First-principles data

We ran HSE06 on In4CdP4Se(11-20) surface (R3m, no. 160) (In4CdP4Se termination above In4CdP4Se, from the bulk band edges) and found that its surface ionization potential (IP) is 5.6 eV. When Nb5Sr3O15 (C2/m, no. 12) is calculated with r²SCAN, the G-modulus is 110 GPa and the Young's modulus (Y) is 279 GPa. When conduction-band electrons in wurtzite BP is calculated with r²SCAN + spin-orbit coupling, the thermoelectric power (TEP) at 900 K with doping of 1e+18 per cubic centimetre is -640 μV/K, the thermoelectric power (TEP) at 900 K with doping of 1e+19 per cubic centimetre is -445 μV/K, the thermoelectric power (TEP) at 900 K with doping of 1e+20 per cubic centimetre is -264 μV/K and the thermoelectric power (TEP) at 900 K with doping of 1e+21 per cubic centimetre is -123 μV/K. We ran HSE06 + spin-orbit coupling on electrons in Rb2Ba3Cu2Sb2S10 (C2/m) and found that its thermoelectric power (TEP) at 600 K with doping of 1e+18 per cubic centimetre is -646 μV/K, its thermoelectric power (TEP) at 600 K with doping of 1e+19 per cubic centimetre is -448 μV/K, its thermoelectric power (TEP) at 600 K with doping of 1e+20 per cubic centimetre is -254 μV/K and its thermoelectric power (TEP) at 600 K with doping of 1e+21 per cubic centimetre is -81 μV/K. When antiperovskite TlTi3C is calculated with r²SCAN, the density is 7.83 g/cm³, the ΔE vs. competing phases is 15 meV per atom, the energy of cohesion is 5.28 eV per atom and the electronic DOS g(E_F) is 0.58 per eV per atom. We ran r²SCAN on FeMnB3(1 1 1) surface (Cmcm, no. 63) and found that its surface energy is 2.0 J/m2. We ran r²SCAN+U on Mn2CaO6 (C2/m, no. 12) and found that its B/G ratio is 2.14, its longitudinal speed of sound is 7.02 km s⁻¹, its transverse wave speed c_T is 3.77 km s⁻¹, its Debye sound velocity v_D is 4.21 km s⁻¹, its Debye temperature θ_D is 551 K and its minimum lattice thermal conductivity is 1.6 W/mK. We ran HSE12s on a neutral Mn-on-Al antisite in AlAu2Mn (P4/mmm, no. 123) (32-atom cell) (remark: not the ground state) and found that its DOS near E_F (about ±0.4 eV) is 0.275 states/eV per atom, its near-E_F spin polarization is -18.65 %, its cell spin magnetic moment is 40.58 μB and its largest on-site spin moment is 4.569 μB. We ran r²SCAN+rVV10 on Si43Se57 glass (at.%) (remark: a learned potential made the glass; this method failed its lab check; its conductivities tend to be low) and found that its k_AF (T = 300 K) is 0.179 W/mK and its coefficient of thermal diffusivity at room temperature is 0.145 mm²/s. When the 99Ru Mössbauer spectrum of Sc8RuZn2 (C2/m) is calculated with r²SCAN, the Ru Mössbauer shift δ (w.r.t. Ru metal) is 0.21 mm/s, the Ru quadrupole interaction eQV_zz is -0.63 mm/s, the electric field gradient V_zz at Ru is -8.13 ×10²¹ V/m² and the (V_xx − V_yy)/V_zz at the Ru site is 0.44. We ran r²SCAN + spin-orbit coupling on electrons in Na2Pt(OH)6 (P-3) and found that its thermoelectric power (TEP) at 900 K with doping of 1e+18 per cubic centimetre is -795 μV/K, its thermoelectric power (TEP) at 900 K with doping of 1e+19 per cubic centimetre is -596 μV/K, its thermoelectric power (TEP) at 900 K with doping of 1e+20 per cubic centimetre is -399 μV/K and its thermoelectric power (TEP) at 900 K with doping of 1e+21 per cubic centimetre is -206 μV/K. We ran r²SCAN on the (001) surface of Cr4As3 (Cm) (ending in CrAs over As) and found that its work function φ is 4.8 eV. When a configurationally random alloy of Bi2O2Te0.75Se0.25 (I4/mmm, no. 139) is calculated with HSE06, the theoretical band-gap energy is 0.6 eV. We ran r²SCAN on Fe2NiAuN (P4/mmm) and found that its electric field gradient V_zz at Fe is -4.48 ×10²¹ V/m², its (V_xx − V_yy)/V_zz at the Fe site is 0.77, its electric field gradient V_zz at Ni is 2.94 ×10²¹ V/m², its (V_xx − V_yy)/V_zz at the Ni site is 0.03, its magnitude of the Ni quadrupole coupling constant is 11.5 MHz and its highest Ni NQR frequency is 5.76 MHz. We ran r²SCAN on NiGe (P4/nmm, no. 129) (-4.5% biaxial strain in the (110) plane) and found that its wavenumber of the lowest-lying optical phonon at the Brillouin zone centre (negative if imaginary) is 103.8 cm-1. We ran r²SCAN on CuRh5 (P4/mmm, no. 123) (at 8 GPa) and found that its wavenumber of the lowest-lying optical phonon at the Brillouin zone centre (negative if imaginary) is 97.43 cm-1. When C10H8Br2Cl2N2Pt (P-1, no. 2) is calculated with rev-vdW-DF2, the theoretical minimum direct band gap is 1.901 eV. When Zr4CO3 (P2/m, no. 10) is calculated with N12, the theoretical band-gap energy is 0.0 eV. We ran HSE06 + spin-orbit coupling on conduction-band electrons in Cu2CaS2 (P-3m1, no. 164) and found that its thermoelectric power (TEP) at 900 K with doping of 1e+18 per cubic centimetre is -470 μV/K, its thermoelectric power (TEP) at 900 K with doping of 1e+19 per cubic centimetre is -280 μV/K and its thermoelectric power (TEP) at 900 K with doping of 1e+20 per cubic centimetre is -148 μV/K. When melilite-type V2CoK2O7 is calculated with r²SCAN+U, the magnitude of the Co quadrupole coupling constant is 55.5 MHz, the highest Co NQR frequency is 11.9 MHz, the electric field gradient V_zz at V is 3.42 ×10²¹ V/m², the (V_xx − V_yy)/V_zz at the V site is 0.61, the magnitude of the V quadrupole coupling constant is 4.30 MHz and the highest V NQR frequency is 0.885 MHz. We ran r²SCAN on Al8CuSc2 (P4/mmm, no. 123) and found that its Fermi-level density of states is 0.36 per eV per atom. We ran r²SCAN+rVV10 on a trigonal MgO2H2 (0001)/cubic CdS (111)A stack and found that its W_sep is 0.425 J/m2, its closest atomic contact across the interface is 2.25 Å and its dipole-induced potential shift at the interface is -1.84 eV. We ran r²SCAN with HSE06 band edges on a H interstitial defect in WRb2O4 (C2/m, no. 12) (in the growth that favours it most) and found that its formation energy with the Fermi level at midgap is 0.96 eV. When GaRh3Mg2 (Cmmm, no. 65) is calculated with r²SCAN, the 11 component of the elastic stiffness tensor in Voigt notation is 262 GPa, the 12 component of the elastic stiffness tensor in Voigt notation is 82.5 GPa, the 13 component of the elastic stiffness tensor in Voigt notation is 101 GPa, the 22 component of the elastic stiffness tensor in Voigt notation is 266 GPa, the 23 component of the elastic stiffness tensor in Voigt notation is 110 GPa and the 33 component of the elastic stiffness tensor in Voigt notation is 253 GPa. When free holes in Ta3InO9 (P21/m, no. 11) is calculated with HSE06 + spin-orbit coupling, the thermoelectric power (TEP) at 600 K with doping of 1e+18 per cubic centimetre is 799 μV/K, the thermoelectric power (TEP) at 600 K with doping of 1e+19 per cubic centimetre is 600 μV/K, the thermoelectric power (TEP) at 600 K with doping of 1e+20 per cubic centimetre is 403 μV/K and the thermoelectric power (TEP) at 600 K with doping of 1e+21 per cubic centimetre is 211 μV/K. When V2AcGdO8 (I-4m2, no. 119) is calculated with r²SCAN, the valence-band effective DOS at room temperature is 4.2e+20 per cm³, the splitting between the top valence band and the next same-spin band is 0.00 eV and the E_VBM − E_VBM(opposite spin) is 0.02 eV. When SnSc3N (Cmmm, no. 65) is calculated with r²SCAN, the Fermi-level DOS including spin-orbit effects is 0.48 per eV per atom. We ran r²SCAN on VFe2Rh5 (Pbam) and found that its per-atom electron population of the occupied V(3d) states is 3.7, its occupied V 3d band centre relative to E_F is -3.13 eV, its per-atom electron population of the occupied Fe(3d) states is 6.4, its occupied Fe 3d band centre relative to E_F is -3.88 eV, its per-atom electron population of the occupied Rh(4d) states is 8.3 and its occupied Rh 4d band centre relative to E_F is -3.06 eV. When BaHfN2 (P4/nmm) is calculated with HSE06, the theoretical E_g^dir is 2.32 eV, the theoretical E_g^SOC is 2.21 eV and the theoretical lowest direct energy gap with spin–orbit effects is 2.21 eV. In experiments on BaHfN2 (P4/nmm), the smallest direct gap is 2.18 eV (298 K, diffuse reflectance) and the band gap is 2.17 eV (polycrystal, optical absorption edge). We ran r²SCAN on Sn6Zn3Ca2 (Cmcm, no. 63) and found that its bulk modulus is 51 GPa. When Mo3Nb5 (P4/mmm, no. 123) (at 15 GPa) is calculated with r²SCAN (remark: doubtful: the k-mesh, or the interpolation on it, may be too coarse), the DOS near E_F (about ±0.2 eV) is 0.701 states/eV per atom. When a TaNi2 contact on β-Ga2O3 (001) is calculated with r²SCAN, the interfacial energy is 1.08 J/m2.